Computed values

According to PET-MAD-S 1.6 (machine-learned potential), InAg2LiCl6 (R3) has a B_0 of 31 GPa.
At the AM05 level, Fe5Si (P4/mmm) shows an electronic DOS in a window of about ±0.2 eV centered on the Fermi energy of 0.845 states/eV per atom, a spin polarization around the Fermi energy of -42.67 % and a largest local magnetic moment (spin contribution) of 2.518 Bohr magnetons.
According to r2SCAN meta-GGA, RuCoMg2P2 (Ibam) has an average net Bader charge per Mg atom of 1.62 e, an average net Bader charge per Co atom of -0.11 e, an average net Bader charge per Ru atom of -0.54 e and an average net Bader charge per P atom of -1.29 e.
At the PBEsol+DMFT at 600 K with a fixed double counting level, Ni7Mn (Fm-3m) shows a share of the density of states projected onto magnetic ions at the poorer gap edge in dynamical mean-field theory (0 if there is no gap or a wide band sets it) of 0.00 %.
According to HSEsol, a neutral Vac_Ti center (4-fold site) in Ti8CN4 (R-3m) (26-atom supercell) has an electronic DOS in a window of about ±0.4 eV centered on the Fermi energy of 0.372 states/eV per atom.
According to r2SCAN+rVV10 with HSE06 band edges, the Zn(0001)/GaN(11−20) interface has an n-SBH of 1.08 eV.
According to r2SCAN meta-GGA, the (0001) surface of NaYbS2 (R-3m) (ending in half a plane of Na over S) has a workfunction of 3.16 eV.
At the r2SCAN meta-GGA level, NiYbB4 (Pbam) shows a volume-specific absorption cross-section σ_abs/V of a small sphere in H₂O (400–700 nm) of 17 μm²/μm³ and a volume-specific absorption cross-section σ_abs/V of a small sphere in H₂O (700–1350 nm) of 6.5 μm²/μm³.
At the HSE06 hybrid DFT level, TiH2Te2 (C2/m) shows a calculated band gap of 0.00 eV.
According to r2SCAN meta-GGA, ZnPtF6 (P-31c) (at 600 K) has a 50% quantile of the κ_L-weighted phonon frequency distribution of 51 cm-1 and a 90% quantile of the κ_L-weighted phonon frequency distribution of 156 cm-1.
At the PBEsol+U level, a neutral Mn_Se center in NiMnSe2O8 (P-3m1) (36-atom supercell) (remark: not the ground state) shows a total spin magnetic moment of the cell of 22 Bohr magnetons and a largest local magnetic moment (spin contribution) of 4.705 Bohr magnetons.
At the r2SCAN meta-GGA level, In4AgPt (P4/mmm) shows a bare intraband plasma frequency ħω_p of 7.22 eV, a minimum principal-axis bare plasma energy ħω_p,min of 7.03 eV, a lowest-energy plasmon of 11.10 eV, a quasi-static Q_LSPR (−ε_1/ε_2) at 633 nm of 0.36, an opaque-surface solar absorptance α_sol of 25 % and a luminous transmittance of a 10 nm thick film of 19 %.
At the HSE06 + SOC level, electrons in BaTe2O6 (Cmcm) shows a S (600 K, doping 1e+18 cm⁻³) of -603 μV K⁻¹, a S (600 K, doping 1e+19 cm⁻³) of -405 μV K⁻¹, a S (600 K, doping 1e+20 cm⁻³) of -215 μV K⁻¹ and a S (600 K, doping 1e+21 cm⁻³) of -70 μV K⁻¹.
According to r2SCAN meta-GGA, GaYGe (P3m1) has a plasma frequency of 2.35 eV, an rms Fermi velocity ⟨v_F²⟩^(1/2) of 5.91 ×10⁵ m/s, a resistivity–mean free path product (ρλ) of 56.1 ×10⁻¹⁶ Ω m², a minimum unscreened plasma frequency of 2.08 eV, a largest principal value of ω_p of 2.47 eV and a ρ × λ (best axis) of 52.2 ×10⁻¹⁶ Ω m².
According to rev-vdW-DF2, AuBO2 (C2/c) has a harmonic mean of the directional hole effective masses of 1.723 mₑ and an ω_max(Γ) of the simulation cell of 1182 cm-1.
At the r2SCAN meta-GGA level, CsH2PO3Se (Cm) shows a heat of formation of -1.58 eV atom⁻¹.
According to r2SCAN+rVV10, Ga4InTe7 (Pmn2_1) has a heat of formation of -0.32 eV atom⁻¹.
At the r2SCAN meta-GGA level, Ge2B2O7 (C2/m) shows a r2SCAN-calculated ε_inf of 3.76.
According to r2SCAN meta-GGA, La2MgO4 (I4/mmm) has an energy separation between the two highest valence bands of 0.10 eV.
According to r2SCAN+rVV10, K8ScS4 (F-43m) (remark: only rough, in a semimetal) has a middle principal plasma frequency normalised by the highest of 1.
At the r2SCAN+U level, CsTl2CeCl6 (P21/c) shows an energy above hull (E_hull) of 32 meV atom⁻¹ and a theoretical density of 4.11 g/cm³.
At the HSE06 hybrid DFT level, Ba4KCl10 (C2/m) shows a largest absolute integrated magnetization in any Cl atomic sphere of 0.41 Bohr magnetons.
At the HSE06 hybrid DFT level, an Ir_Nb center (6-fold site) in Nb3Si2 (P4/mbm) (doped with 16.7% iridium) (remark: doubtful: the average over energy may be far from the value at the Fermi level itself, and can even change the other way) shows an electronic DOS in a window of about ±0.4 eV centered on the Fermi energy of 0.453 states/eV per atom.
At the a hybrid's calculation of manganese's light (HSE06 ΔSCF on r2SCAN+U's structure, scaled to measurement) level, MgGeO3 ilmenite shows an E_em(Mn²⁺) of 1.818 eV.
According to r2SCAN meta-GGA, Sr2Ir12Si7 (P-3) has a bulk resistivity times mean free path along the axis where the product is largest of 47.3 ×10⁻¹⁶ Ω m².
According to HSE12, Ca2Pt5AuAl4 (Cmmm) (+1.5% uniaxial strain along [001]) has a uniaxial tensile stress (negative in compression) of 3.493 GPa.
According to r2SCAN meta-GGA, ordered Ba0.5Sr0.5C2 (P-1) has an atomic volume of 21.3 A^3/atom.
According to r2SCAN meta-GGA, the (010) surface of Sc2BiTe (Pbcm) has a surface energy per unit area of 0.75 J m⁻².
At the r2SCAN meta-GGA level, Cr3Co (Pm-3n) shows an atomic volume of 11.1 A^3/atom.
According to r2SCAN meta-GGA, ScSnF7 (P21/c) has a non-SOC r2SCAN band gap of 6.22 eV.
At the r2SCAN meta-GGA level, RhLaCa2Sr (P4/mmm) shows a second-order elastic constant C11 of 47.6 GPa, a second-order elastic constant C12 of 15.6 GPa, a second-order elastic constant C13 of 20.8 GPa, a second-order elastic constant C33 of 77.6 GPa, a second-order elastic constant C44 of 17.5 GPa and a second-order elastic constant C66 of 10.7 GPa.
At the r2SCAN+D3(BJ) level, Ga2MgTe4 (R-3m) shows a calculated E_g^dir of 0.313 eV.